Calculated properties

Nd4O4Se3 (Amm2)
functional: r²SCAN+rVV10
volume per atom: 20 Å^3/atom
experiment: volume 19.66 Å³/atom (293 K, diffraction)

PbYAgS2Se (Cmcm)
functional: CAM-B3LYP
volume per atom: 25 Å^3/atom

Sn3S2I2 (C2/m)
functional: SCAN+rVV10
volume per atom: 33 Å^3/atom

MgK2ZnF6 (Fm-3m)
functional: r2SCAN meta-GGA
volume per atom: 13 Å^3/atom

Sc4AgZnGa2 (R-3m)
functional: r2SCAN meta-GGA
volume per atom: 19 Å^3/atom

MgGaMoO4 (Imma)
functional: r²SCAN+U
volume per atom: 11 Å^3/atom

Zr2Pd3Cu4 (C2/m)
functional: r2SCAN meta-GGA
volume per atom: 15 Å^3/atom

CuTi8N4 (C2/m)
functional: r2SCAN meta-GGA
volume per atom: 12 Å^3/atom

CsAs2S4 (P-1)
functional: r²SCAN+rVV10
volume per atom: 26 Å^3/atom

Fe2NbSn (Fm-3m)
functional: r2SCAN meta-GGA
volume per atom: 15 Å^3/atom

YFeAsO6 (P42/mmc)
functional: r²SCAN+U+rVV10
volume per atom: 12 Å^3/atom

barium disilicide (P4332), at 3 GPa
functional: PET-OMat-S (machine-learned potential)
volume per atom: 25 Å^3/atom
experiment: BaSi2 (P-3m1) at ambient pressure: volume 25.20 Å³/atom (diffraction)

Y0.75La1.25O3 (Ia-3), random mixed crystal
functional: r2SCAN meta-GGA
volume per atom: 17 Å^3/atom

LaGa2Al (Cmcm)
functional: r2SCAN meta-GGA
volume per atom: 22 Å^3/atom

Ba3Sr2CaS6 (C2/m)
functional: r²SCAN+rVV10
volume per atom: 29 Å^3/atom

PbMn3Br8 (R-3m)
functional: r²SCAN+U+rVV10
volume per atom: 29 Å^3/atom

Cu2AlBS4 (I-4), -0.8% biaxial strain in the (001) plane
functional: HSE06 hybrid DFT
volume per atom: 16 Å^3/atom

FeSb2O4 (P42/mbc)
functional: HSE06+D3
remark: D3 may have made this false
volume per atom: 15 Å^3/atom
experiment: volume 15.60 Å³/atom (diffraction)

Sc2BeC2 (I4/mmm)
functional: r2SCAN meta-GGA
volume per atom: 13 Å^3/atom

Ta3Nb2Fe (Cmmm), spins alternating (110) planes
functional: DFT (PBEsol)
volume per atom: 16 Å^3/atom

Gd0.25Sc0.75AlO3 (Pnma), random alloy
functional: r2SCAN meta-GGA
volume per atom: 10 Å^3/atom

HfNb3Al2C2 (P3m1)
functional: r2SCAN meta-GGA
volume per atom: 15 Å^3/atom

GdIr2Si2 (I4/mmm), +1% biaxial strain in the (001) plane
functional: PET-OMat-S (machine-learned potential)
volume per atom: 17 Å^3/atom

ZrAgInAl (Pmmm)
functional: DFT (PBEsol)
volume per atom: 19 Å^3/atom